{"compound": "film of Pd(100) on Ga3PO7(11-20)", "method": "r2SCAN+rVV10 with HSE06 band edges", "remark": "this method failed a lab check: a barrier's change between two metals on one substrate", "Schottky barrier height for electrons [eV]": 2.29, "Schottky barrier height for holes [eV]": 3.18}
{"compound": "La2Sc2CSb2", "space_group": "I4/mmm, no. 139", "system": "121Sb Mössbauer spectrum", "method": "r2SCAN", "Sb Mössbauer isomer shift with respect to InSb [mm/s]": 1.55, "Sb quadrupole coupling constant [mm/s]": -1.27, "Sb-site V_zz [×10²¹ V/m²]": 2.90, "η of the EFG at Sb": 0.00}
{"compound": "Na2PuSnS4", "space_group": "P2/m, no. 10", "system": "119Sn Mössbauer spectrum", "method": "r2SCAN", "isomeric shift of Sn referred to CaSnO3 or SnO2 [mm/s]": 2.90, "ΔE_Q(Sn) [mm/s]": -0.12, "Sn-site V_zz [×10²¹ V/m²]": 1.43, "η of the EFG at Sn": 0.26}
{"compound": "BaSr4Au2O8", "space_group": "I4/mmm, no. 139", "method": "r2SCAN with HSE06 band edges", "p-type Fermi-level pinning energy relative to the valence band maximum [eV]": 0.29, "depth of the n-type pinning level below E_C [eV]": 0.94}
{"compound": "BaP3", "space_group": "C2/m, no. 12", "system": "(100) biaxial strain, ε_∥ = +3%, ε_⊥ = 0", "method": "r2SCAN50", "theoretical E_g^dir [eV]": 3.458}
{"compound": "C15H15Hf", "space_group": "P63/m, no. 176", "method": "r2SCAN+rVV10", "in-plane (ab) hole effective mass [m0]": 19}
{"compound": "HgZnTe2", "space_group": "Cm", "system": "holes", "method": "HSE06 + spin-orbit coupling", "thermopower S with 1e+18 carriers/cm³ at 300 K [μV/K]": 377, "thermopower S with 1e+19 carriers/cm³ at 300 K [μV/K]": 206, "thermopower S with 1e+20 carriers/cm³ at 300 K [μV/K]": 90, "thermopower S with 1e+21 carriers/cm³ at 300 K [μV/K]": 28}
{"compound": "V6WCr5", "space_group": "Cmmm, no. 65", "method": "r2SCAN", "product of resistivity and electron mean free path along the least favourable axis [×10⁻¹⁶ Ω m²]": 8.46, "current spin polarisation P [%]": -20}
{"compound": "Sr2AlO4", "space_group": "I4/mmm, no. 139", "method": "HSE06", "largest unsigned sphere-projected magnetic moment among oxygen sites [μB]": 0.24}
{"compound": "TiTa3C2P2", "space_group": "P3m1, no. 156", "method": "PBEsol", "electronic density of states near the Fermi level (within about 0.2 eV) [states/eV per atom]": 0.261, "Hill shear modulus [GPa]": 162.4, "E_VRH [GPa]": 398.5, "stiffness matrix element C11 [GPa]": 409.0, "stiffness matrix element C12 [GPa]": 122.5, "stiffness matrix element C13 [GPa]": 176.8}
{"compound": "krypton (Kr)", "space_group": "R-3m, no. 166", "method": "rev-vdW-DF2", "theoretical VBM–CBM gap [eV]": 7.02, "observed": "Kr (Fm-3m): band gap 11.6 eV (exciton series limit in absorption and reflection)"}
{"compound": "Nb3B4", "space_group": "Immm", "method": "r2SCAN", "root-mean-square Fermi velocity [×10⁶ m/s]": 0.71, "ω_log [meV]": 36, "α²F(ω)/ω-weighted RMS phonon energy [meV]": 46, "λ⟨(ħω)²⟩ [meV²]": 760, "λ-weighted median phonon energy [meV]": 30, "phonon cutoff energy [meV]": 94}